PBEsol+DMFT predicts that NiIr (Pm-3m) has an electronic heat capacity coefficient of 5.564 mJ/(mol K²). PBEsol+DMFT gives Ti3Ru2Ir (I4/mmm) (+2.4% biaxial strain in the (001) plane) an electronic heat capacity coefficient of 12.528 mJ/(mol K²). r²SCAN gives W3V2Ti2 (R-3m) an E_above_hull of 22 meV per atom, a cohesive energy of the solid of 6.13 eV atom⁻¹, a density of states at the Fermi level of 0.87 per eV per atom, a bare linear specific-heat coefficient γ_b of 14.35 mJ/(mol K²), a ρ of 11.53 g/cc and a ΔE_f with SOC of -0.032 eV atom⁻¹. r²SCAN predicts that SnZn5Y6 (Immm) has an E_above_hull of 45 meV per atom, a cohesive energy of the solid of 3.40 eV atom⁻¹, a density of states at the Fermi level of 0.78 per eV per atom, a bare linear specific-heat coefficient γ_b of 22.2 mJ/(mol K²), a ρ of 5.81 g/cc and a ΔE_f with SOC of -0.459 eV atom⁻¹. r²SCAN gives Mg6ScLa5 (Cmmm) an E_above_hull of 28 meV per atom, a cohesive energy of the solid of 2.92 eV atom⁻¹, a density of states at the Fermi level of 1.05 per eV per atom, a bare linear specific-heat coefficient γ_b of 29.6 mJ/(mol K²) and a ρ of 4.07 g/cc. GGA-PBEsol predicts that Sc4NiPt3Sb4 (P-43m) has a mean linear expansion coefficient α at 300 K of 8.923 10⁻⁶/K, a Grüneisen constant γ at 300 K of 1.708, a constant-pressure heat capacity at 300 K of 286.0 J/(mol K) and an entropy at 298.15 K of 400.9 J/(mol K). PBEsol+DMFT predicts that PtRh3 (P6_3/mmc) has an electronic heat capacity coefficient of 22.360 mJ/(mol K²). r²SCAN gives RhNi3Ca2Si4 (P-4m2) an E_above_hull of 23 meV per atom, a cohesive energy of the solid of 4.95 eV atom⁻¹, a density of states at the Fermi level of 0.38 per eV per atom, a bare linear specific-heat coefficient γ_b of 8.8 mJ/(mol K²) and a ρ of 5.15 g/cc. PBEsol+DMFT predicts that the Al2Rh2Ca(100) surface (P4/nmm) (4.3 Å thick film) has an electronic heat capacity coefficient of 9.575 mJ/(mol K²). r2SCAN+rVV10 predicts that Ba5GeBr5 (C2/m) has an E_above_hull of 30 meV per atom, a cohesive energy of the solid of 3.96 eV atom⁻¹, a density of states at the Fermi level of 0.31 per eV per atom, a bare linear specific-heat coefficient γ_b of 7.9 mJ/(mol K²) and a ρ of 4.41 g/cc. r²SCAN gives AuCu3-type Pb3La a mean linear expansion coefficient α at 300 K of 19.24 10⁻⁶/K, a Grüneisen constant γ at 300 K of 2.198, a constant-pressure heat capacity at 300 K of 104.32 J/(mol K) and an entropy at 298.15 K of 222.12 J/(mol K). When it is measured, the linear thermal expansion coefficient is 17.7 10⁻⁶/K (298 K, thermal expansion measured between 77 and 900 K). r²SCAN predicts that L21 InAu2Pr (remark: 4f levels left out) has an E_above_hull of 0.0 meV per atom, a density of states at the Fermi level of 0.37 per eV per atom, a bare linear specific-heat coefficient γ_b of 3.48 mJ/(mol K²), a ρ of 11.91 g/cc and a ΔE_f with SOC of -0.741 eV atom⁻¹. PET-MAD, harmonic, at constant volume, on a structure that the potential relaxed and DFT didn't predicts that NiHfAs2 (Pbam) has a MLIP harmonic C_V(298 K) of 94.4 J/(mol K). r²SCAN predicts that Sn3P4O14 (P2_1/c) has a phonon contribution to the entropy (T = 50 K) of 42 J/(mol K), a phonon contribution to the entropy (T = 100 K) of 116 J/(mol K), a phonon contribution to the entropy (T = 200 K) of 260 J/(mol K), a phonon contribution to the entropy (T = 298 K) of 382 J/(mol K), a phonon contribution to the entropy (T = 600 K) of 664 J/(mol K) and a phonon contribution to the entropy (T = 1000 K) of 907 J/(mol K). PBEsol+DMFT gives a sheet of Ni5AsTe2 (I4/mmm) (1 layer) an electronic heat capacity coefficient of 16.640 mJ/(mol K²). r²SCAN predicts that ZnCu2SiTe3S (Cm) has a constant-volume heat capacity (Cv, 50 K) of 71.2 J/(mol K), a constant-volume heat capacity (Cv, 100 K) of 130.4 J/(mol K), a constant-volume heat capacity (Cv, 200 K) of 173.6 J/(mol K), a constant-volume heat capacity (Cv, 298 K) of 186.4 J/(mol K), a constant-volume heat capacity (Cv, 600 K) of 196.0 J/(mol K) and a constant-volume heat capacity (Cv, 1000 K) of 198.4 J/(mol K). PBEsol+DMFT gives a (001)-cut slab of Al4CoY2Ge2 (roughly 10 angstroms thick, using the ordered phase's crystallographic axes) an electronic heat capacity coefficient of 20.466 mJ/(mol K²). r²SCAN gives Ca2NH (Fd-3m) a phonon contribution to the entropy (T = 50 K) of 2.8 J/(mol K), a phonon contribution to the entropy (T = 100 K) of 15.2 J/(mol K), a phonon contribution to the entropy (T = 200 K) of 46.0 J/(mol K), a phonon contribution to the entropy (T = 298 K) of 73.2 J/(mol K), a phonon contribution to the entropy (T = 600 K) of 132.4 J/(mol K) and a phonon contribution to the entropy (T = 1000 K) of 180.8 J/(mol K). PBEsol+DMFT gives TiHfCN (I-4m2) an electronic heat capacity coefficient of 2.992 mJ/(mol K²). r²SCAN gives G-phase Ni16Hf6Ge7 a constant-volume heat capacity (Cv, 50 K) of 165 J/(mol K), a constant-volume heat capacity (Cv, 100 K) of 429 J/(mol K), a constant-volume heat capacity (Cv, 200 K) of 624 J/(mol K), a constant-volume heat capacity (Cv, 298 K) of 676 J/(mol K), a constant-volume heat capacity (Cv, 600 K) of 710 J/(mol K) and a constant-volume heat capacity (Cv, 1000 K) of 719 J/(mol K). r²SCAN gives TaP (I4_1md) a constant-volume heat capacity (Cv, 50 K) of 7.6 J/(mol K), a constant-volume heat capacity (Cv, 100 K) of 21.2 J/(mol K), a constant-volume heat capacity (Cv, 200 K) of 37.0 J/(mol K), a constant-volume heat capacity (Cv, 298 K) of 43.2 J/(mol K), a constant-volume heat capacity (Cv, 600 K) of 48.0 J/(mol K) and a constant-volume heat capacity (Cv, 1000 K) of 49.2 J/(mol K). PBEsol+DMFT gives Hf2Nb2Zn (I4/mmm) an electronic heat capacity coefficient of 13.060 mJ/(mol K²). PBEsol+DMFT gives AlIrRh (Fmmm) an electronic heat capacity coefficient of 4.113 mJ/(mol K²). r²SCAN gives Ga2IrCa2 (C2/c) an E_above_hull of 53 meV per atom, a cohesive energy of the solid of 4.01 eV atom⁻¹, a density of states at the Fermi level of 0.62 per eV per atom, a bare linear specific-heat coefficient γ_b of 7.25 mJ/(mol K²), a ρ of 6.32 g/cc and a ΔE_f with SOC of -0.608 eV atom⁻¹. r²SCAN gives ordered Hf0.5Zr0.5Fe (Fm-3m) an E_above_hull of 117 meV per atom, a cohesive energy of the solid of 5.42 eV atom⁻¹, a density of states at the Fermi level of 0.37 per eV per atom, a bare linear specific-heat coefficient γ_b of 1.74 mJ/(mol K²), a ρ of 10.04 g/cc and a ΔE_f with SOC of -0.082 eV atom⁻¹. r2SCAN, harmonic gives HgMg26Se27 (Fm-3m) an E_ZPE (r2SCAN) of 30.1 meV per atom and a r2SCAN phonon entropy S_ph(298 K) of 1836 J/(mol K). r²SCAN predicts that InCuY4 (C2/c) has an E_above_hull of 92 meV per atom, a cohesive energy of the solid of 4.04 eV atom⁻¹, a density of states at the Fermi level of 0.75 per eV per atom, a bare linear specific-heat coefficient γ_b of 10.56 mJ/(mol K²) and a ρ of 5.31 g/cc. r²SCAN predicts that PdMg2Li3O6 (C2/m) has an E_above_hull of 38 meV per atom, a cohesive energy of the solid of 4.37 eV atom⁻¹, a density of states at the Fermi level of 0.33 per eV per atom, a bare linear specific-heat coefficient γ_b of 9.4 mJ/(mol K²) and a ρ of 4.14 g/cc. r2SCAN, harmonic, at constant volume gives MgAg2GeO4 (I-4) a C_v (r2SCAN, harmonic, T = 298 K) of 157.6 J/(mol K). r²SCAN predicts that Al2BaS4 (I422) has an entropy at 298.15 K of 197.61 J/(mol K). PBEsol+DMFT gives Hf3Sc3Ru4Ir2 (P4/mmm) an electronic heat capacity coefficient of 7.40 mJ/(mol K²). r²SCAN predicts that Mg5RhAg (P4/mmm) has an E_above_hull of 64 meV per atom, a cohesive energy of the solid of 2.61 eV atom⁻¹, a density of states at the Fermi level of 0.36 per eV per atom, a bare linear specific-heat coefficient γ_b of 5.95 mJ/(mol K²) and a ρ of 4.02 g/cc.